Ca₅Si₂N₆ (C2/m) (T/K = 300) was studied in r2SCAN, where its cubic anharmonic force as a percentage of the harmonic force at classical thermal displacements equals 15, its percent 4-phonon contribution to τ⁻¹ of heat-carrying phonons equals 10 and its coherence contribution to lattice thermal conductivity in percent equals 32.
intermetallic Ta₄Cr₃Fe (Pmmm) was studied in r2SCAN, where its mean Ta Bader volume equals 15.7 Å3, its mean Cr Bader volume equals 13.1 Å3 and its mean Fe Bader volume equals 14.6 Å3.
MnCoRhSb (F-43m) was studied in r2SCAN (remark: metallic, and in good metals electrons carry most of the heat), where its K/μ equals 2.44, its v_l equals 5.28 km s⁻¹, its transverse wave speed c_T equals 2.72 km s⁻¹, its mean sound speed equals 3.04 km s⁻¹, its Debye temperature θ_D equals 370 K and its minimum lattice thermal conductivity equals 0.99 W/(m·K).
Li on Mg's site in Mg2SnGeP4 (I-4) (site 2c at 0 0.5 0.25) was studied in r2SCAN with HSE06 band edges, where its number of unpaired electrons in the 0 charge state equals 1 and its number of unpaired electrons in the -1 charge state equals 0.00.
A Mg–B defect pair (Mg_Si–B_Si) in low quartz (silicon(IV) oxide) was studied in PBE0 (remark: B_Si–Mg_Si(-3) may not be converged), where its trap level E_t − E_v (3-/2-) equals 5.60 eV.
Within r2SCAN, the (010) surface of RbZn2(HPO4)(PO4) (P-1) (ending in H over ZnO2) is found to have a theoretical surface electronic gap of 4.47 eV.
Tl₉SmTe₆ (thallium samarium telluride) (I4/m) was studied in r2SCAN+rVV10 shifted to the HSE06 gap, where its zero-frequency electronic refractive index equals 3.94, its ε_inf equals 15.5, its real refractive index (589 nm) equals 5.36, its birefringence Δn at long wavelengths equals 0.055, its double refraction for 589 nm light equals 0.225 and its threshold energy for direct absorption of 1 per micrometer equals 1.42 eV.
Sc₆SbTe₂ (Pnma) was studied in r2SCAN, where its spin contribution to the total magnetic moment with SOC equals 0.67 μB per formula unit.
KAmO3 (Pm-3m) was studied in r2SCAN, where its conduction-band density-of-states effective mass equals 8.6 m0, its N_c at 300 K equals 6.4e+20 cm⁻³, its energy difference from the first conduction band to the next with the same spin equals 0.00 eV, its effective mass of holes equals 2.0 m0, its effective hole mass for density of states calculations equals 4.8 m0 and its hole effective density of states (Nv) at 300 K equals 2.6e+20 cm⁻³.
TaN on SiGe(001) was studied in r2SCAN with HSE06 band edges (remark: this method failed its lab check), where its electron injection barrier equals 0.98 eV and its hole injection barrier equals 0.06 eV.
NaEr(PO₄)F (C2/m) was studied in r2SCAN shifted to the HSE06 gap, where its refractive index at 589 nm in a direction 47° from the a axis equals 1.64, its n (E ∥ b, λ = 589 nm) equals 1.65 and its n (λ = 589 nm, E at 31° to c) equals 1.67.
a film of Fm3̄m Li₂S(111) on I4/mmm Ca₄P₂O(101) was studied in r2SCAN+rVV10 with HSE06 band edges, where its hole barrier from Li₂S into Ca₄P₂O equals -1.94 eV and its electron barrier from Ca₄P₂O into Li₂S equals 0.344 eV.
Mo on Nb's site in BaNb2O6 (Pbam) was studied in r2SCAN with HSE06 band edges, where its PL band width W(300 K) for hole capture by the 0 state equals 0.65 eV.
Sn₄Sb₂Te (R3̄m) was studied in optB86b-vdW, where its net magnetization equals 0.00 μB/atom.
Y₈CAs₃Te₃ (R3̄m) was studied in r2SCAN+rVV10, where its Y-4d N(E_F) per eV per Y atom equals 1.01, its C-2p N(E_F) per eV per C atom equals 0.045, its As-4s N(E_F) per eV per As atom equals 0.003, its As-4p N(E_F) per eV per As atom equals 0.081, its Te-5s N(E_F) per eV per Te atom equals 0.005 and its Te-5p N(E_F) per eV per Te atom equals 0.094.
Within r2SCAN, Sc4Pd3Ag (P4/mmm) is found to have an average Bader charge of Sc of 1.59 e, an average Bader charge of Pd of -1.65 e and an average Bader charge of Ag of -1.39 e.
Within PET-MAD-S 1.6 (machine-learned potential), indium mononitride (InN) (F4̄3m) (+2% axial strain in the [110] direction) is found to have a volume per atom of 15.7 Å^3/atom. Measurements on unstrained InN (P63mc) find a volume of 15.39 Å³/atom (diffraction).
Within r2SCAN, ZnHgSeTe (P3m1) (+3% biaxial strain in the (001) plane) is found to have a min. optical phonon freq. at Γ (imag. as negative) of 21.00 cm^-1.
Within r2SCAN and r2SCAN+rVV10, fibrous red elemental phosphorus (P1̄) is found to have a wavenumber of the highest-lying longitudinal polar phonon of 476 cm^-1.
Within PET-OMat-S (machine-learned potential), Zn₃C (zinc carbide) (R3̄m) is found to have a min. optical phonon freq. at Γ (imag. as negative) of 33.33 cm^-1.
Within AFQMC, silver(I) cyanide (AgCN) (R3m) is found to have a cohesive energy of 4.614 eV per atom.
lithium tellurate (Li₂TeO₄) (P4₁22) was studied in r2SCAN, where its occupation n_5s per Te atom equals 0.7, its DOS-weighted average of E − E_VBM over occupied Te 5s states equals -9.07 eV, its occupation n_5p per Te atom equals 1.3, its DOS-weighted average of E − E_VBM over occupied Te 5p states equals -4.93 eV, its occupation n_2p per O atom equals 5.1 and its DOS-weighted average of E − E_VBM over occupied O 2p states equals -1.98 eV.
intermetallic BaPt₂Zn₄ (P4₂/mnm) was studied in MACE-MPA-0 (machine-learned potential) (remark: without LO-TO splitting), where its highest phonon wavenumber at q = 0 (without LO–TO splitting) equals 164 cm^-1.
BiGaO₂ (bismuth gallium oxide) (P3̄) was studied in r2SCAN+rVV10, where its net magnetization equals 0.00 μB/atom.